We ran r2SCAN on Ga2N2Ti3V [P3m1, trigonal] and found that its net spin moment is 0.00 μB/atom.

We ran r2SCAN+SOC on holes in PtSi3P2 [P1] (remark: The undoped crystal's own electrons and holes change the coefficient by 10 μV/K or more up to 10¹⁹ per cm³ at 900 K, and the second set's often at heavier doping and lower temperature too. Those values hang on the gap, and on giving electrons and holes the same relaxation time. r2SCAN usually makes a gap too narrow. HSE06 gives these bands a gap of 1.00 eV) and found that its maximum PF/τ at 300 K with a Seebeck coefficient of at least 100 μV/K in magnitude is 10 ×10¹⁰ W/(m K² s).

When CaGaYZn [F-43m, cubic] is calculated with r2SCAN, the reflectance at 450 nm is 61 %, the reflectance at 550 nm is 55 %, the reflectance at 633 nm is 50 % and the reflectance at 650 nm is 49 %.

We ran r2SCAN with HSE06 band edges on a Si-for-Sb substitution (Si_Sb) in O6SbScTi [P-31c, trigonal] (in the growth that favours it most) and found that its defect formation energy at the valence band maximum (q = 0) is 2.36 eV and its defect formation energy at the valence band maximum (q = -1) is 3.54 eV.

We ran r2SCAN+rVV10 on amorphous gallium tin oxide (Ga0.6Sn0.4O1.7) (remark: a learned potential made the glass) and found that its mass per unit volume is 5.918 g/cm^3, its Young's modulus is 123.468 GPa, its mean cation coordination number is 5.141, its mean bond length ⟨d⟩ is 1.975 Å and its ΔE_f is -1.881 eV atom⁻¹.

We ran DD-RSH-CAM on interstitial H (H_i) in AlAs8Ga7 [F-43m, cubic] and found that its charge-state transition level (+/-) referenced to the VBM is 0.91 eV and its charge-state transition level (+/-) under the CBM is 0.73 eV.

We ran r2SCAN+rVV10 on Tl3Pb2NpSe6 [C2/m] and found that its maximum spin moment within an atomic sphere is 2.77 μB.

We ran HISS on BiS4Sb3Sc4 [I4mm, tetragonal] and found that its volume is 22.7 Å3/atom.

When the (110) surface of Pt2PdCu3 [P4/mmm] (5.8 Å film) is calculated with HSE06, the WF is 5.12 eV.

We ran r2SCAN on FGdO [P4/nmm, tetragonal] and found that its minimum optical phonon frequency ω_min at the Γ point (imaginary modes negative) is 91.63 cm⁻¹.

We ran PBEsol on wurtsalt N2ZnZr (at 2.5 GPa) and found that its minimum optical phonon frequency ω_min at the Γ point (imaginary modes negative) is 102.1 cm⁻¹.

We ran r2SCAN+rVV10 on FPSi [R3m, rhombohedral] and found that its Si 3p electron count per atom (filled states) is 1.9, its silicon 3p band centre (filled states only, valence band top at zero) is -4.77 eV, its P 3p electron count per atom (filled states) is 3.7, its phosphorus 3p band centre (filled states only, valence band top at zero) is -2.13 eV, its F 2p electron count per atom (filled states) is 5.6 and its fluorine 2p band centre (filled states only, valence band top at zero) is -5.43 eV.

When BaO6PbW [P312, trigonal] is calculated with PBEsol, the volume is 16.3 Å3/atom.

We ran r2SCAN+rVV10 with HSE06 band edges on a H monovacancy (V_H) in C2H4K2N2O5 [P2_1/c, monoclinic] (site 4e at 0.41 0.15 1.01) and found that its charge-state transition level (0/-) referenced to the VBM is 2.35 eV and its charge-state transition level (0/-) under the CBM is 2.15 eV.

When cubic F6MgZr(100) (outermost layer half a layer of F, subsurface MgZrF4, from the bulk band edges) is calculated with HSE06, the E_vac − E_CBM is 2.72 eV.

When rock-salt SSr is calculated with r2SCAN, the volume is 27.6 Å3/atom. Measurements on it find a volume of 27.27 Å³/atom (diffraction).